Formula	Functional	Volume [Å³ per atom]	experimental value
cubic BaF₂	rev-vdW-DF2	19.8	volume 19.86 Å³/atom (diffraction)